crystal & symmetry & system & experiment & functional & remark & result \\
\hline
Co$_8$MoCr & P4/m & - & - & r2SCAN+rVV10 & doubtful & formation energy 0.12 eV per atom \\
B2 AgGd & - & - & - & r²SCAN & - & colour CIELAB (L*) 70; colour CIELAB (a*) 9; colour CIELAB (b*) 5; colour CIELAB (C*) 10 \\
Li & Im$\bar{3}$m & - & C44 = 9.6 GPa (single crystal) & rev-vdW-DF2 & from a calculation that gave no moduli & elastic constant C44 10.8 GPa; elastic constant C66 10.8 GPa \\
RhCuRbCl$_6$ & C2 & - & - & r2SCAN+U+rVV10 & - & other spins edge below the valence band top 0.05 eV; other spins edge above the conduction band bottom 1.29 eV \\
SrBa$_2$O$_3$ & P$\bar{3}$m1 & - & - & GGA-PBEsol & - & static dielectric constant 46.8 \\
MnTaSi(10$\bar{1}$0) & P$\bar{6}$2m & outermost layer Ta, subsurface Si & - & r²SCAN & - & tensile surface stress averaged over directions 1.1 N/m \\
ZnGeAsP & I2$_1$2$_1$2$_1$ & - & - & r2SCAN+rVV10 & - & magnetic moment 0.00 μB per atom \\
Pt$_3$LaB & P4mm & - & - & r²SCAN & - & quadrupole coupling size (B) 0.605 MHz; highest NQR line (B) 0.303 MHz \\
Al$_3$Pt$_2$Ca & C2/m & - & - & r²SCAN & - & reflectance (450 nm) 46 %; reflectance (550 nm) 65 %; reflectance (633 nm) 70 %; reflectance (650 nm) 70 % \\
diamond-cubic Ge & - & migration of the chlorine interstitial, singly positive & - & HSE & not checked against measurements & migration barrier (in all three dimensions) 1.89 eV \\
orthorhombic TaLaO$_4$ & - & V$_{\mathrm{La}}$, at the allowed chemical potentials that minimize its formation energy & - & r2SCAN with HSE06 band edges & further charges may be stable; The perfect crystal gains by a distortion that a defect or a carrier set off in the larger supercell, so it is probably unstable at 0 K, and these numbers are for the undistorted form & formation energy with Fermi level at valence band top (charge -3) 9.31 eV \\
rhombohedral ZnPrPO & - & electrons & - & r2SCAN + spin-orbit coupling & - & highest power factor over relaxation time (300 K) 23 ×10¹⁰ W/(m K² s); highest power factor over relaxation time (600 K) 51 ×10¹⁰ W/(m K² s); highest power factor over relaxation time (900 K) 71 ×10¹⁰ W/(m K² s) \\
Gd$_3$PS$_3$ & Pm$\bar{3}$m & - & - & r²SCAN & - & density 5.63 g/cm³; energy above competing phases 118 meV/atom; cohesive energy 5.55 eV/atom \\
Al$_2$Te$_5$ & Cmc2$_1$ & - & - & LDA & doubtful: it includes the strain energy of another functional's geometry & formation energy -0.28 eV per atom \\
Au$_8$Ge & I4/mmm & - & - & r²SCAN & - & lattice constant a 8.933 Å; lattice constant c 3.977 Å; density 17.25 g/cm³; mean distance to the nearest neighbour 2.888 Å \\
AuSb2S2 & P21/m & - & - & r2SCAN+rVV10 & - & interband ε2 (3 eV) 14; interband ε2 (5 eV) 8.8 \\
RbCuHfTe2S & Cmcm & - & - & r2SCAN+rVV10 & - & nearest neighbours (Cu–S) 2.33 Å; nearest neighbours (Cu–Te) 2.57 Å; nearest neighbours (Hf–S) 2.65 Å; nearest neighbours (Rb–Te) 3.43 Å \\
orthorhombic RuP$_2$(101) deposited on NaCl-type LiI(100) & - & - & - & r2SCAN+rVV10 with HSE06 band edges & - & valence offset (film less substrate) 1.59 eV; conduction offset (film less substrate) -2.33 eV \\
Pt2Cu5Ge & Pbam & - & - & r²SCAN & - & colour CIELAB (L*) 81; colour CIELAB (a*) 2; colour CIELAB (b*) 4; colour CIELAB (C*) 5 \\
FeZr$_3$Sc$_3$Sb$_2$ & P$\bar{6}$2m & - & - & r2SCAN + spin-orbit coupling & - & orbital moments (spins along c, Sc) -0.002 μB; orbital moments (spins along a, Sc) -0.003 μB \\
GaCaLiN$_2$(010) & P2$_1$/c & 13.8 Å thick & - & PET-OMat-S (machine-learned potential) & - & surface energy 1.23 J/m² \\
InPt$_4$Sr & F$\bar{4}$3m & - & - & r²SCAN & - & reflectance (450 nm) 63 %; reflectance (550 nm) 60 %; reflectance (633 nm) 57 %; reflectance (650 nm) 56 % \\
ZrY$_2$CaAs$_4$ & P2/m & - & - & r²SCAN & - & interband ε2 (0.5 eV) 6.7; interband ε2 (0.75 eV) 2.4; interband ε2 (1 eV) 9.8; interband ε2 (1.25 eV) 15; interband ε2 (1.5 eV) 13; interband ε2 (2 eV) 12 \\
InY$_2$Na$_3$O$_6$ & C2/m & - & - & r2SCAN shifted to the HSE06 gap & - & refractive index at 589 nm (perpendicular to the ab plane) 1.80; refractive index at 589 nm (along a) 1.89; refractive index at 589 nm (along b) 1.89 \\